composition & method & cell volume \\
\hline
Sr3NiPtO6 (K4CdCl6-derived rhombohedral, R-3c, hexagonal axes, Z = 6, ceramic, hexagonal setting, x-ray diffraction) & experiment & 887.2 Å³, or 13.44 Å³ per atom \\
KRb2InF6 (Fm-3m, Z = 4, 298 K, X-ray powder diffraction) & experiment & 751.3 Å³, or 18.78 Å³ per atom \\
CoFeMnGa (F-43m, Z = 4, 300 K, powder X-ray diffraction) & experiment & 196.2 Å³, or 12.26 Å³ per atom \\
BiTe (Fm-3m, Z = 4, diffraction) & experiment & 270.8 Å³, or 33.86 Å³ per atom \\
NiTa2O6 (P42/mnm, 18 atoms per cell, 50 K, neutron powder diffraction) & experiment & 202.7 Å³, or 11.26 Å³ per atom \\
Cr2Fe3Si3O12 (Ia-3d, Z = 8, diffraction) & experiment & 1589 Å³, or 9.93 Å³ per atom \\
Cr2ReO6 (P42/mnm, Z = 2, diffraction) & experiment & 184 Å³, or 10.22 Å³ per atom \\
NpSi2 (α, ThSi2 type, I41/amd, Z = 4) & experiment & 214.4 Å³, or 17.86 Å³ per atom \\